Calculated properties

As2 Ba1 Ge1 (I4̄2d, tetragonal), (110) surface; r2SCAN meta-GGA; surface ionisation energy 3.8 eV
As5 Ga3 In3 P1 (Pm, monoclinic), indium-site zinc (Zn_{In}) (next to 2 As and 2 P), 1 of 6 replaced; r2SCAN meta-GGA; calculated widest DOS gap near the Fermi level EF 0.636 eV; calculated HOMO-LUMO energy gap ΔEHL 0.000 eV
HgCd₂Te₃ (mercury cadmium telluride) (Cc, monoclinic); r2SCAN+rVV10; average on-site force constant of Hg 62 N/m; average on-site force constant of Cd 76 N/m; average on-site force constant of Te 105 N/m
YSc2AgC (P4/mmm); r2SCAN meta-GGA; reflectivity (450 nm) 46 %; reflectivity (550 nm) 43 %; reflectivity (633 nm) 43 %; reflectivity (650 nm) 42 %
Rb₇Au₅O₂ (rubidium gold oxide) (Immm, orthorhombic); HSE06 hybrid DFT; calculated Eg (direct) 1.66 eV; calculated E_gap with SO coupling 1.49 eV; calculated direct gap Eg,dir with spin-orbit coupling included 1.55 eV
Ba3Sr4In4 (Immm); r2SCAN meta-GGA; principal component of the electric field gradient at the strontium site 1.81 ×10²¹ V/m²; Sr-site field-gradient asymmetry parameter 0.09; absolute value of eQV_zz/h at the strontium nucleus 13.3 MHz; highest-frequency Sr NQR line 2.22 MHz
La2Pt2Cu (C2/m); r2SCAN meta-GGA; L* 73; color coordinate a* 1; colour coordinate b* 1; C*ab 2
intermetallic Ba₂AgZn (P4/mmm, tetragonal); r2SCAN meta-GGA; L* 67; color coordinate a* 2; colour coordinate b* -14; C*ab 14
Br8 C4 Hf8 Pd1 (P3m1, trigonal), (0001) surface; the study of adsorption in HSE06+D4 (starting from r2SCAN's structures); adsorption energy ΔE_H calculated with HSE06+D4 0.65 eV
CuAu-ordered Ga₀.₅Al₀.₅N, temperature: 300, grain: 20; r2SCAN meta-GGA; largest principal value of the r2SCAN BTE lattice thermal conductivity tensor at 300 K 158.41 W/mK; isotope-pure κph at T = 300 K, averaged over directions (BTE, r2SCAN) 154.72 W/mK; 4ph scattering rate Γ_4ph normalised by the total rate for heat-carrying modes at 300 K (BTE with r2SCAN force constants) 2.1 %; thermal-conductivity-weighted median phonon mean free path at 300 K from r2SCAN BTE calculations 326.1 nm; κL along a at 300 K (BTE, r2SCAN) 158.41 W/mK; b-axis κl at T = 300 K obtained by solving the BTE with the r²SCAN functional 158.41 W/mK
BiO₂ (dibismuth tetroxide) (Fm3̄m, cubic); MACE-MPA-0 (machine-learned potential); mean atomic volume 14 A^3/atom; vs experiment: BiO2 (P21/m): volume 23.80 Å³/atom (298 K, diffraction)
Ta₃TiVN₅ (tantalum titanium vanadium nitride) (P3m1, trigonal); HISS; calculated band gap 0.0 eV
Cu3 Mg2 S4 Te1 (R3m, rhombohedral); HSE06 hybrid DFT; calculated band gap 0.0 eV
cubic C (110)/ScPdSb (110) junction; r2SCAN+rVV10 with HSE06 band edges; valence band offset ΔEv (positive if lower in ScPdSb) -1.22 eV; conduction band offset ΔEc (positive if lower in ScPdSb) 3.69 eV
intermetallic TiIr (Cmcm, orthorhombic); r2SCAN meta-GGA; bare plasma frequency ωpl 2.15 eV; RMS Fermi velocity 3.14 ×10⁵ m/s; figure of merit ρ0λ 34.9 ×10⁻¹⁶ Ω m²; lowest free-carrier plasma energy 0.84 eV; largest principal plasma frequency 2.85 eV; ρλ product along the best axis 19.6 ×10⁻¹⁶ Ω m²
Ta₂O₅ (ditantalum pentoxide) (I4₁/amd, tetragonal), reaction: anode_Li; the RPA on a reaction (on r2SCAN's orbitals, with some energies from r2SCAN+rVV10) (remark: from its rivals); RPA average voltage vs. Li down to 0.05 V 0.97 V
RbYbSb (rubidium ytterbium antimonide) (P4/nmm, tetragonal), neutral rubidium vacancy defect (Vac_{Rb}), μ_Rb at the Rb-rich limit; r2SCAN+rVV10; defect formation energy without geometry optimisation 1.12 eV
Mo2 O11 Te1 Zn3 (C2/m, monoclinic); r2SCAN+U; mean atomic volume 13 A^3/atom
BaNb2O6 (Pbam), K on Ba's site, in the growth that favours it most; r2SCAN with HSE06 band edges; formation energy E_f of the defect with charge -1 for a Fermi level at the top of the valence band 2.22 eV
CaZnNiF₆ (calcium zinc nickel fluoride) (P4₂nm, tetragonal), T/K = 300; r2SCAN+U; phonon frequency at which cumulative κ_lat reaches 50% of the total 71 1/cm; phonon frequency at which cumulative κ_lat reaches 90% of the total 200 1/cm
V₁₂AuSi₃ (vanadium gold silicide) (Pmmm, orthorhombic); r2SCAN meta-GGA; mean atomic volume 13 A^3/atom
C-type yttrium sesquioxide, oxygen-site nitrogen paired with yttrium-site germanium (N_{O}–Ge_{Y}); HSE06 hybrid DFT (remark: some electrons of Ge_Y–N_O(-3) may be the host's own; shallow levels aren't counted); min. stable charge state -3 e
ThCl4 (I41/amd), O on Cl's site; HSE06 hybrid DFT; ε(+/-) − Ev 1.08 eV; Ec − ε(+/-) 4.24 eV
C2 Ge1 In1 Mn4 (P6̄m2, hexagonal); r2SCAN meta-GGA; maximum ρλ over the transport axes 80.3 ×10⁻¹⁶ Ω m²